Simulation summary

formula & space group & functional & share of its atoms other than O and H that dissolve or leave as gas at pH 0 and 0 V [%] & volume of the solids with oxygen that it turns into at pH 0 and 0 V, over its own & driving force to decompose in water at pH 0 and 0 V [eV per atom] \\
\hline
PbMo6Se6S2 & R-3 & a Pourbaix diagram (r2SCAN, with tabulated energies of ions and oxides) & 20 & 0.0 & 0.24 \\